| Compound | Symmetry | System | Theory | Remark | Result | lab value |
|---|---|---|---|---|---|---|
| CaRhIr₂B₂ | Cmmm | - | r2SCAN | - | g(E_F) 0.17 per eV per atom | - |
| Ti₁₁OsO₂₄ | C222 | - | r2SCAN+U | - | shear modulus μ 62 GPa; modulus of elasticity in tension 169 GPa | - |
| Rb₃VO(CO₃)(O₂)₂ | Cm | p-type transport | HSE06+SOC | The holes are so heavy that they may hop rather than move in bands, which the calculation assumes | Seebeck coefficient at 600 K and a carrier concentration of 1e+18 cm⁻³ 790 μV K⁻¹; Seebeck coefficient at 600 K and a carrier concentration of 1e+19 cm⁻³ 592 μV K⁻¹; Seebeck coefficient at 600 K and a carrier concentration of 1e+20 cm⁻³ 392 μV K⁻¹; Seebeck coefficient at 600 K and a carrier concentration of 1e+21 cm⁻³ 186 μV K⁻¹ | - |
| Mg₃NiPt₂In₃ | P-62m | - | r2SCAN | - | EFG V_zz (Mg) 0.92 ×10²¹ V/m²; EFG asymmetry parameter η at the Mg site 0.96; absolute value of the nuclear quadrupole coupling constant of magnesium 4.42 MHz; position of the highest-frequency peak in the magnesium NQR spectrum 1.18 MHz; EFG V_zz (Ni) 3.10 ×10²¹ V/m²; EFG asymmetry parameter η at the Ni site 0.00 | - |
| MgLaAl₂ | P4/mmm | - | HSE06 | - | atomic volume 23.6 Å3/atom | - |
| Co₂PtNi₃ | Amm2 | (010) slab, 3.9 Å thick | PBEsol+SOC | - | net magnetic moment μ 1.09 μB per atom | - |
| LaAlO₃ (lanthanum aluminate) | Imma | - | PBEsol | - | bulk modulus B_0 196 GPa | LaAlO3 (rhombohedral perovskite, R-3c): bulk modulus = 177 GPa (XRD) |
| Na₂TlBiIBr₅ | P1 | - | r2SCAN | - | relative permittivity ε_r (electronic contribution, averaged over directions) 3.911; n_avg (long-wavelength limit, mean over directions) 1.978 | - |
| wurtzite-stannite copper zinc germanium sulfide | Pmn2₁ | temperature: 600 K | r2SCAN | - | lattice contribution to the thermal conductivity 3.8 W m⁻¹ K⁻¹; phonon thermal conductivity of the isotopically pure crystal 3.8 W m⁻¹ K⁻¹; κ_L at 100 nm grain size 2.2 W m⁻¹ K⁻¹; phonon thermal diffusivity 1.7 mm²/s; constant-volume heat capacity 2.18 MJ/(m³ K); heat-capacity-weighted anharmonic linewidth (% of frequency) 5.9 | - |
| Na₂Tl₂Se₅S | Cm | - | r2SCAN | doubtful: it relaxed to a cell whose proportions differ from the given one's by over 8% | atomic volume 28.9 Å3/atom | - |
| Rh₃Al₅ | Cmmm | - | r2SCAN | - | g(E_F) 0.35 per eV per atom | - |
| AcSCl | P2₁/c | - | HSE06 | - | calculated direct band gap 4.48 eV; calculated E_g (with SOC) 4.39 eV; calculated minimum vertical band gap in the presence of SOC 4.47 eV | - |
| ZrNi₂Si₂ | I4/mmm | vanadium-on-silicon substitution, 1/10 substitution | HISS | - | density of states within about 0.4 eV of the Fermi energy 0.370 states/eV per atom | - |
| In4P3Sb | Amm2 | +0.75% biaxial strain in the (100) plane | r2SCAN | - | minimum optical phonon frequency ω_min at the Γ point (imaginary modes negative) 37.71 cm⁻¹ | - |
| CuCoP2O7 | P1 | - | r2SCAN+U | - | 11 component of the elastic stiffness tensor in Voigt notation 159 GPa; 12 component of the elastic stiffness tensor in Voigt notation 116 GPa; 13 component of the elastic stiffness tensor in Voigt notation 80.3 GPa; 22 component of the elastic stiffness tensor in Voigt notation 193 GPa; 23 component of the elastic stiffness tensor in Voigt notation 131 GPa; 33 component of the elastic stiffness tensor in Voigt notation 154 GPa | - |
| Mg₂Ge₃O₈ | C2/m | - | Boltzmann equation in r2SCAN | - | wave-like tunneling fraction of the lattice thermal conductivity at 300 K from the Boltzmann transport equation with r2SCAN 2.52 %; max-to-min anisotropy ratio of the phonon thermal conductivity at 300 K from r²SCAN BTE calculations 1.72; lowest directional κ_L at 300 K (r2SCAN) 14.3 W m⁻¹ K⁻¹; average frequency-normalised phonon linewidth at 300 K (Boltzmann transport, r2SCAN) 1.39 %; mean κ_lat at T = 300 K obtained by solving the phonon Boltzmann equation with r2SCAN force constants 19.14 W m⁻¹ K⁻¹ | - |